{"compound": "AgAuS (silver gold sulfide)", "space_group": "Pbcm", "method": "r²SCAN+rVV10", "volume [A^3/atom]": 23.6}
{"compound": "Pd5Sn3", "space_group": "Cmcm", "method": "PBE", "volume [A^3/atom]": 18.1}
{"compound": "Li9GeAsS", "space_group": "Imm2", "method": "HSE06", "volume [A^3/atom]": 14.1}
{"compound": "Pt2SbTe2", "space_group": "P63/mmc", "method": "r²SCAN+rVV10", "volume [A^3/atom]": 23.2}
{"compound": "Y2SiO4(CO3)", "space_group": "P-1", "experiment": "volume 11.40 Å³/atom (diffraction)", "method": "r2SCAN", "volume [A^3/atom]": 11.4}
{"compound": "CaNi2Pt3", "space_group": "P6/mmm", "method": "r2SCAN", "volume [A^3/atom]": 16.4}
{"compound": "Ta7Ga", "space_group": "Im-3m", "method": "r2SCAN", "volume [A^3/atom]": 17.6}
{"compound": "MgZn7", "space_group": "P-6m2", "method": "PBEsol", "volume [A^3/atom]": 14.7}
{"compound": "Hf2VO6 (hafnium vanadium oxide)", "space_group": "P42/mnm", "method": "PBE", "volume [A^3/atom]": 11.9}
{"compound": "Ca-Pd compound CaPd5", "space_group": "P6/mmm", "experiment": "volume 16.15 Å³/atom (diffraction)", "method": "PW91", "volume [A^3/atom]": 18.3}
{"compound": "Fe3V3O10 (iron vanadium oxide)", "space_group": "P-1", "method": "r²SCAN+U", "volume [A^3/atom]": 10.1}
{"compound": "tungsten (W)", "space_group": "Pm-3n", "experiment": "volume 16.42 Å³/atom (diffraction)", "method": "PBE", "volume [A^3/atom]": 16.4}
{"compound": "B2 cobalt aluminide", "system": "uniaxially strained by -1% along [001]", "method": "EAM (force field)", "volume [A^3/atom]": 10.9}
{"compound": "rosiaite-type lead metaantimonate", "system": "pressure: 6 GPa", "experiment": "PbSb2O6 (P-31m) at ambient pressure: volume 14.54 Å³/atom (diffraction)", "method": "LDA", "volume [A^3/atom]": 13.3}
{"compound": "epsilon-hafnium dihydride", "experiment": "volume 8.79 Å³/atom (diffraction)", "method": "PET-MAD-S 1.6 (machine-learned potential)", "remark": "doubtful: it relaxed to a cell whose proportions differ from the given one's by over 8%", "volume [A^3/atom]": 8.7}
{"compound": "Sc2BSi2", "space_group": "I4/mmm", "method": "r2SCAN", "volume [A^3/atom]": 18.6}
{"compound": "3C-silicon carbide", "experiment": "volume 10.35 Å³/atom (diffraction)", "method": "PBE", "volume [A^3/atom]": 10.5}
{"compound": "LaBiO2Cl2", "space_group": "P21/m", "method": "r²SCANh", "volume [A^3/atom]": 19.4}
{"compound": "BiRhTe2 (bismuth rhodium telluride)", "space_group": "P21/m", "method": "r²SCAN+rVV10", "volume [A^3/atom]": 29.4}
{"compound": "rhombohedral sodium azide", "system": "pressure: 5 GPa", "method": "PET-OMAD-S (machine-learned potential)", "volume [A^3/atom]": 12.5}
{"compound": "LuAuGe (lutetium gold germanide)", "space_group": "P63mc", "experiment": "volume 19.68 Å³/atom (diffraction)", "method": "r2SCAN", "volume [A^3/atom]": 19.9}
{"compound": "neodymium magnesium titanate (Nd2MgTiO6)", "space_group": "P21/m", "method": "r2SCAN", "volume [A^3/atom]": 12.0}
{"compound": "Ti-Rh-Ga compound TiRhGa", "space_group": "F-43m", "method": "r2SCAN", "volume [A^3/atom]": 17.3}
{"compound": "K2OsO2Cl4", "space_group": "I4/mmm", "experiment": "volume 23.76 Å³/atom (diffraction)", "method": "r2SCAN", "volume [A^3/atom]": 23.7}